Values from experiment

formula & method & volume of the unit cell [Å³] \\
\hline
MnGa2Se4 (defect chalcopyrite, I-4, Z = 2) & experiment & 346.8 \\
CsCrI3 (P63/mmc, 10 atoms per cell, diffraction structure refinement) & experiment & 393.7 \\
Tl2SnCl6 (K2PtCl6 type, Fm-3m, 36 atoms per cell) & experiment & 991 \\
YbRh2 (Fd-3m, 24 atoms per cell, diffraction) & experiment & 410.5 \\
CoV2O4 (spinel, Fd-3m, 56 atoms per cell, polycrystal) & experiment & 592.9 \\
MgSb2O4 (P42/mbc, Z = 4) & experiment & 426.6 \\
Ba2YCu3O7 (Pmmm, 13 atoms per cell, diffraction) & experiment & 172.1 \\
Mn2Ta (MgZn2 type (C14), P63/mmc, 12 atoms per cell) & experiment & 161.3 \\
LaZnPO (tetragonal, isostructural with LaFePO, P4/nmm, Z = 2, 300 K, powder XRD) & experiment & 145.5 \\
K2Sr(SeO4)2 (R-3m, hexagonal axes, Z = 3, 298 K, powder X-ray diffraction) & experiment & 590.6 \\
Nd2CuO4 (T' (Nd2CuO4 type), I4/mmm, Z = 2, polycrystal, oxygen content 3.95 by TGA, powder XRD) & experiment & 189.5 \\
Sr2TiO3F2 (P4/nmm, 16 atoms per cell, 295 K, powder XRD) & experiment & 225.3 \\
Al3Hf (D022, I4/mmm, 8 atoms per cell) & experiment & 135.3 \\
KO3 (I4/mcm, 32 atoms per cell, diffraction) & experiment & 523.3 \\
Gd2O3 (C-rare earth (bixbyite), Ia-3, 80 atoms per cell, not the stable form) & experiment & 1264 \\
H10PtC6N2Cl4 (P21/c, Z = 2, 100 K, diffraction) & experiment & 611.8 \\
Rb2GeF6 (P-3m1, 9 atoms per cell, diffraction) & experiment & 140.5 \\
CoCl2 (CdCl2 type, R-3m, hexagonal axes, 9 atoms per cell) & experiment & 190.1 \\
CoSb3 (Im-3, 32 atoms per cell, diffraction) & experiment & 737.5 \\
Nd2CuO4 (Nd2CuO4 type (T'), I4/mmm, Z = 2) & experiment & 188.9 \\
Ba5Sn3 (I4/mcm, 32 atoms per cell, diffraction) & experiment & 1365 \\
NpO2F2 (R-3m, hexagonal axes, Z = 3) & experiment & 239.5 \\
AlPO4 (berlinite, α-quartz type, P3121, Z = 3) & experiment & 232 \\
Cs2MgCl4 (Pnma, Z = 4, single crystal, single-crystal X-ray diffraction) & experiment & 972.2 \\
Zr(FeGe)6 (P6/mmm, Z = 1, 2 K, powder neutron diffraction) & experiment & 176.7 \\
Pt2Te3 (rhombohedral, R-3m, 30 atoms per cell, hexagonal axes) & experiment & 706.2 \\
Ca (α, fcc, Fm-3m, 4 atoms per cell, 298 K) & experiment & 172.9 \\
NiP3 (NiP3 type, Im-3, 32 atoms per cell, annealed at 400 C, XRD) & experiment & 478.5 \\
KF (cubic NaCl, Fm-3m, Z = 4) & experiment & 153 \\
Cu2MoSeO7 (P21/c, 44 atoms per cell, 293 K, diffraction) & experiment & 596.8 \\
Ni2B (CuAl2 type, I4/mcm, 12 atoms per cell) & experiment & 105.9 \\
KAgF4 (I4/mcm, Z = 4, diffraction) & experiment & 388.1 \\